DFT results

| Crystal | Space group | Case | Method | Remark | Result | experiment |
|---|---|---|---|---|---|---|
| rock-salt PbSe | Fm-3m | (210) surface, ending in PbSe over PbSe | r2SCAN+rVV10 | - | surface energy 0.45 J/m2 | - |
| Ca2Pd3 | Immm | - | DFT-r2SCAN | - | nearest neighbours (Pd–Pd) 2.65 Å; nearest neighbours (Ca–Pd) 2.91 Å | - |
| hexagonal Au4LaZn6 | P-6m2, no. 187 | (11-20)-oriented surface | DFT-r2SCAN | - | work function 4.15 eV | - |
| diamond cubic tin | - | valence-band holes | HSE06+SOC | - | Seebeck coefficient at 300 K (doping 1e+18 per cm³) -96 μV/K; Seebeck coefficient at 300 K (doping 1e+19 per cm³) 120 μV/K; Seebeck coefficient at 300 K (doping 1e+20 per cm³) 57 μV/K | - |
| tetragonal Sc3Sn | I4/mmm, no. 139 | - | DFT-r2SCAN | - | resistivity times mean free path along worst axis 25.8 ×10⁻¹⁶ Ω m²; spin polarisation of current 55 % | - |
| tetragonal Ba4BiSn | I41/amd, no. 141 | - | DFT-r2SCAN | - | states at Fermi level with spin-orbit coupling 0.34 per eV per atom | - |
| orthorhombic lutetium tantalate | Cmcm, no. 63 | on the lattice of LuVO4 | DFT-HSE06 | - | computed band gap 5.86 eV | - |
| P-4m2 AlGaAs2(100) [zincblende (110)] on P-3m1 BaMg2Bi2(10-11) | - | - | r2SCAN+rVV10 with HSE06 band edges | - | valence offset (film less substrate) -0.937 eV; conduction offset (film less substrate) 0.243 eV | - |
| triclinic N5Sc2TaZr | P-1, no. 2 | - | DFT-r2SCAN | - | volume 12.4 Å³/atom | - |
| monoclinic CuF6LiRu | Pc, no. 7 | - | DFT-r2SCAN | - | magnetisation 0.23 T | - |
| NiAu2GaO4 | P-3m1 | - | r2SCAN+U | - | field gradient Vzz (Ni) -1.07 ×10²¹ V/m²; quadrupole coupling size (Ni) 4.19 MHz; highest NQR line (Ni) 2.12 MHz; field gradient Vzz (Ga) 3.66 ×10²¹ V/m²; field gradient's asymmetry (Ga) 0.08 | - |
| HfTi2N2 | Immm | (100) surface, 6.2 Å film | r2SCAN+D3(BJ)-ATM+SOC | - | work function 3.22 eV | - |
| α-SrTa2O6(101) grown on tetragonal BaSe3(100) | - | - | r2SCAN+rVV10 | - | work of separation 0.839 J/m²; shortest distance across 2.61 Å; interface dipole -1.61 eV | - |
| rhombohedral TiW7 | R-3m, no. 166 | - | DFT-r2SCAN | - | states at the Fermi level per eV per atom of its element (Ti 3d) 0.39; states at the Fermi level per eV per atom of its element (W 5d) 0.24 | - |
| 4H-silicon carbide | - | diffusion of silicon-site sulfur via silicon vacancies, -2 charge state | CCSD(T) embedded in RPA+ | The region's orbitals weren't clearly set apart from the rest in both structures, so the two regions may not be alike; this method missed its lab check | migration barrier (within the (0 0 1) plane) 4.73 eV | - |
| ErAlTeO6 | P-31c | - | DFT-r2SCAN | 4f levels left out | energy above hull 0.0 meV/atom; density 6.62 g/cm³; formation energy with spin-orbit coupling -2.602 eV/atom | - |
| orthorhombic AuBaSe3Y | Cmcm, no. 63 | valence-band holes | r2SCAN+SOC | - | Seebeck coefficient at 600 K (doping 1e+18 per cm³) 549 μV/K; Seebeck coefficient at 600 K (doping 1e+19 per cm³) 354 μV/K; Seebeck coefficient at 600 K (doping 1e+20 per cm³) 184 μV/K; Seebeck coefficient at 600 K (doping 1e+21 per cm³) 76 μV/K | - |
| hexagonal tungsten diselenide | P-6m2, no. 187 | - | r2SCAN+rVV10 | - | highest phonon frequency 311 cm-1; mean phonon frequency 190 cm-1; Debye temperature of the mean phonon frequency 364 K; widest phonon gap 35 cm-1; zero point energy 35.3 meV/atom; isochoric specific heat at 298 K 0.203 J/(g K) | WSe2 (P63/mmc): Debye temperature = 235 K (polycrystal, calorimetric, relaxation calorimetry) |
| CaCuAs2 | Cmcm | - | DFT-r2SCAN | - | states at the Fermi level 0.27 per eV per atom | - |
| K2(NO2)(NO3) | Cm | - | DFT-HSE06 | - | computed band gap 4.53 eV | - |
| non-crystalline Al-Si-O (cation ratio Al:Si = 66:34) | - | - | r2SCAN+rVV10 | a learned potential made the glass | density 2.89 g/cm³ | - |
| monoclinic C2SeY2 | C2/c, no. 15 | - | DFT-r2SCAN | - | plasma frequency 1.95 eV; rms Fermi velocity 3.17 ×10⁵ m/s; resistivity times mean free path 45.5 ×10⁻¹⁶ Ω m²; lowest plasma frequency 1.06 eV; highest plasma frequency 2.49 eV; resistivity times mean free path along best axis 31.0 ×10⁻¹⁶ Ω m² | - |
| orthorhombic AsBa2MgP | Cmc21, no. 36 | - | r2SCAN and r2SCAN+rVV10 | signs depend on the cell's orientation | Pockels coefficient (r33) -4.49 pm/V; Pockels coefficient (r23) 1.96 pm/V; Pockels coefficient (r42) 1.94 pm/V; Pockels coefficient (r13) 1.65 pm/V; Pockels coefficient (r51) 1.28 pm/V | - |
| amorphous zirconium-copper-nickel-niobium-titanium (30 at.% Zr, 20 at.% Cu, 20 at.% Ni, 15 at.% Nb and 15 at.% Ti) | - | - | DFT-r2SCAN | a learned potential made the glass; this method failed its lab check | total thermal conductivity (100 K) 1.98 W/(m K); total thermal conductivity (150 K) 2.79 W/(m K); total thermal conductivity (200 K) 3.56 W/(m K); total thermal conductivity (250 K) 4.33 W/(m K); total thermal conductivity (400 K) 6.63 W/(m K); total thermal conductivity (500 K) 8.18 W/(m K) | - |
| trigonal F9LiRb3Tl2 | P-3m1, no. 164 | - | DFT-r2SCAN | - | field gradient Vzz (Li) -0.01 ×10²¹ V/m²; field gradient Vzz (Tl) -0.12 ×10²¹ V/m²; field gradient's asymmetry (Tl) 0.00 | - |
| BaSrSn | Pnma | - | DFT-r2SCAN | - | electron Frohlich coupling 0.480; electron polaron binding 6.4 meV; electron polaron mass 0.18 m_e; hole Frohlich coupling 0.581; hole polaron binding 7.8 meV; hole polaron mass 0.23 m_e | - |
| Mo5Ge3 | I4/mcm | - | DFT-r2SCAN | - | magnetic moment 0.00 μB/atom | - |
| trigonal Ca2Ni3 | P-3m1, no. 164 | - | AM05 | - | density of states within about 0.2 eV of the Fermi level 0.860 states/eV per atom | - |
| tetragonal H5MgRb3 | I4/mcm, no. 140 | - | r2SCAN shifted to the HSE06 gap | - | refractive index at 589 nm (across c) 1.66; refractive index at 589 nm (along c) 1.67 | - |
| Nb2CoGe | P21/m | - | DFT-r2SCAN | - | magnetic moment 0.00 μB/atom | - |
| monoclinic AgBr6KMo | C2/c, no. 15 | - | r2SCAN+U+rVV10 | - | electrons per atom (filled shells, K 3p) 6.0; band centre from the valence band top (filled shells, K 3p) -12.41 eV; electrons per atom (filled shells, Ag 4d) 9.6; band centre from the valence band top (filled shells, Ag 4d) -3.19 eV; electrons per atom (filled shells, Mo 4d) 4.6; band centre from the valence band top (filled shells, Mo 4d) -2.63 eV | - |
| orthorhombic MgS4Ta2 | Imm2, no. 44 | valence-band holes | r2SCAN+SOC | The undoped crystal's own electrons and holes change the coefficient by 10 μV/K or more up to 10¹⁸ per cm³ at 300 K, up to 10¹⁹ at 600 K and up to 10²⁰ at 900 K, and the second set's often at heavier doping and lower temperature too. Those values, of which some even have their sign reversed, hang on the gap, and on giving electrons and holes the same relaxation time. r2SCAN usually makes a gap too narrow. HSE06 gives these bands a gap of 0.48 eV | highest power factor over relaxation time (300 K) 4.4 ×10¹⁰ W/(m K² s); highest power factor over relaxation time (600 K) 16 ×10¹⁰ W/(m K² s); highest power factor over relaxation time (900 K) 32 ×10¹⁰ W/(m K² s) | - |